DFT results

SnBaBrCl3 (space group P21/m) by DD-r2SCANH with spin-orbit coupling → excess of the least direct gap over the band gap by DD-r2SCANH 0.10 eV
Mo3KTe3 (space group P63/m) by a learned potential, quasi-harmonic to first order, on a structure that the potential relaxed and DFT didn't → mean linear thermal expansion at 300 K by a learned potential 18.4 10⁻⁶/K, mean Grüneisen parameter at 300 K by a learned potential 1.04, thermal pressure coefficient at 300 K by a learned potential 1.58 MPa/K, thermal expansion along a at 300 K by a learned potential 23.9 10⁻⁶/K, thermal expansion along b at 300 K by a learned potential 23.9 10⁻⁶/K, thermal expansion along c at 300 K by a learned potential 7.3 10⁻⁶/K
BiSi2NbO8 (space group I-4m2), (100) face, thickness t = 3.4 Å by MACE-MPA-0 (machine-learned potential) → surface energy 0.64 J/m2
Ti4NiS8 (space group C2/m) by DFT-r2SCAN → density 3.67 g/cm³, energy above competing phases -2 meV/atom, cohesive energy 5.04 eV/atom
potassium dithioferrate (KFeS2) (space group C2/c) by DFT-r2SCAN → density-of-states mass of the electrons 5.89 mₑ, electron mass in the lightest direction 2.23 mₑ, electron mass in the heaviest direction 24.12 mₑ, electrons' distance to the next band at their edge 0.12 eV, density-of-states mass of the holes 2.30 mₑ, hole mass in the lightest direction 0.76 mₑ
L11 CuPt (space group R-3m), +3% (0001) biaxial strain, out-of-plane dimension fixed by DFT-PBE → computed band gap 0.00 eV
Hf3CN2 (space group P-3m1) by PET-MAD-S 1.6 (machine-learned potential) → volume 12.0 Å³/atom
TaTiLuB6 (space group P-6m2) by DFT-r2SCAN → volume 9.4 Å³/atom
Nb2CoB2H (space group P4/mbm) by DFT-r2SCAN → shear modulus 164 GPa, Young's modulus 407 GPa
Zn3CaO4 (space group P-43m) by SevenNet-l3i5 (machine-learned potential) → lowest optical phonon at the zone centre (negative if imaginary) 132.7 cm⁻¹
K2NaAg3C6N6 (space group P-31m) by DFT-r2SCAN → volume 19.8 Å³/atom [measured: volume 20.51 Å³/atom (diffraction)]
BaRaSiS4 (space group Pnma) by r2SCAN+rVV10 → density 4.59 g/cm³, cohesive energy 4.89 eV/atom
TiMoS3Se (space group P3m1) by rSCAN (remark: doubtful: the average over energy may be far from the value at the Fermi level itself, and can even change the other way) → density of states within about 0.4 eV of the Fermi level 0.167 states/eV per atom
USr2N3Br (space group P4/nmm) by DFT-r2SCAN → volume 19.9 Å³/atom
MoTiGe2Si2 (space group C2), (100) face, thickness t = 8.4 Å by vdW-DF-cx → computed band gap 0.00 eV
IrAsS (space group Pmn21) by DFT-HSE06 → computed band gap 1.73 eV